crystal  space group  theory  result  measured
Nb₂Au₃Cu₃Te₈  R3m  HSE06 hybrid DFT  calculated minimum direct energy gap 1.72 eV  -
ZnNa₃F₆  P2₁/c  r2SCAN meta-GGA  calculated minimum direct energy gap 0.11 eV  -
C30H40N2O2S4  P-1  HSE06 hybrid DFT  calculated minimum direct energy gap 1.58 eV; calculated band gap with SOC 1.58 eV  -
CdCu₂SiSe₃S  Cm  HSE06 hybrid DFT  calculated minimum direct energy gap 1.71 eV; calculated band gap with SOC 1.67 eV  -
MoLaSr₂O₆  C2/m  HSE06 hybrid DFT  calculated minimum direct energy gap 1.66 eV  -
Sr₂CuH₂Se₄O₁₂  P1̄  HSE06 hybrid DFT  calculated minimum direct energy gap 4.17 eV  -
dipotassium hexaiodoplatinate  P4/mnc  HSE06 hybrid DFT  calculated minimum direct energy gap 1.48 eV; calculated band gap with SOC 1.08 eV; calculated minimum vertical band gap in the presence of SOC 1.10 eV  optical gap 1.36 eV (powder), band gap 1.36 eV (powder)
VSrTlO₄  P2₁2₁2₁  HSE06 hybrid DFT  calculated minimum direct energy gap 4.46 eV; calculated band gap with SOC 4.20 eV; calculated minimum vertical band gap in the presence of SOC 4.33 eV  -
Zn₄TlLi₃F₁₂  Im3̄  HSE06 hybrid DFT  calculated minimum direct energy gap 6.09 eV; calculated band gap with SOC 5.74 eV; calculated minimum vertical band gap in the presence of SOC 5.99 eV  -
ZnPbP₂O₇  P2₁/c  HSE06 hybrid DFT  calculated minimum direct energy gap 5.86 eV; calculated band gap with SOC 5.33 eV; calculated minimum vertical band gap in the presence of SOC 5.35 eV  -
orthorhombic niobium oxide phosphate  -  HSE06 hybrid DFT  calculated minimum direct energy gap 3.76 eV; calculated band gap with SOC 3.75 eV  -
TlCmS₂  R3̄m  HSE06 hybrid DFT  calculated minimum direct energy gap 2.32 eV; calculated band gap with SOC 2.17 eV  -
RuRaCl₆  C2/c  HSE06 hybrid DFT  calculated minimum direct energy gap 1.95 eV  -
ScLi₂RbCl₆  R3̄  HSE06 hybrid DFT  calculated minimum direct energy gap 5.78 eV; calculated band gap with SOC 5.64 eV  -
Cs3Sr2PuO6  C2/m  r2SCAN meta-GGA  calculated minimum direct energy gap 1.36 eV; calculated band gap with SOC 1.35 eV  -
CuLiS  F4̄3m  HSE06 hybrid DFT  calculated minimum direct energy gap 2.35 eV  -
RhNaF₄  P2₁/c  HSE06 hybrid DFT  calculated minimum direct energy gap 3.17 eV; calculated band gap with SOC 3.11 eV  -
Hf₂ON₂  C2  HSE06 hybrid DFT  calculated minimum direct energy gap 3.55 eV; calculated band gap with SOC 3.51 eV; calculated minimum vertical band gap in the presence of SOC 3.51 eV  -
PdNaCsH₂  I4mm  HSE06 hybrid DFT  calculated minimum direct energy gap 1.61 eV; calculated band gap with SOC 0.79 eV  -
RbWCl6  C2/c  HSE06 hybrid DFT  calculated minimum direct energy gap 1.33 eV  -
LiAgN₂O₆  C2/c  r2SCAN meta-GGA  calculated minimum direct energy gap 2.19 eV  -
CuGa2RhS5  P21/m  r2SCAN+rVV10  calculated minimum direct energy gap 1.35 eV  -
Cd2SnO4  Pbam  HSE06 hybrid DFT  calculated minimum direct energy gap 2.09 eV; calculated band gap with SOC 2.05 eV; calculated minimum vertical band gap in the presence of SOC 2.09 eV  -
In₂Ra₃O₅Br₂  I4/mmm  HSE06 hybrid DFT  calculated minimum direct energy gap 3.01 eV; calculated band gap with SOC 2.38 eV; calculated minimum vertical band gap in the presence of SOC 2.82 eV  -
TcMg₂SrN₄  Pmn2₁  r2SCAN meta-GGA  calculated minimum direct energy gap 0.33 eV  -
CaTe2O7  Imma  HSE06 hybrid DFT  calculated minimum direct energy gap 2.63 eV  -
AlInF₄  C2/m  HSE06 hybrid DFT  calculated minimum direct energy gap 2.82 eV; calculated band gap with SOC 2.78 eV  -
double perovskite YSr₂SbO₆  -  HSE06 hybrid DFT  calculated minimum direct energy gap 5.85 eV  -
Sn4GeTe5  R-3m  HSE06 hybrid DFT  calculated minimum direct energy gap 0.19 eV; calculated band gap with SOC 0.00 eV  -
RuCs₃F₆  C2/m  HSE06 hybrid DFT  calculated minimum direct energy gap 2.79 eV  -
Sr2TeCl2  P-3m1  HSE06 hybrid DFT  calculated minimum direct energy gap 4.19 eV; calculated band gap with SOC 3.61 eV; calculated minimum vertical band gap in the presence of SOC 3.93 eV  -
CuI2Br4  P1  HSE06 hybrid DFT  calculated minimum direct energy gap 1.11 eV  -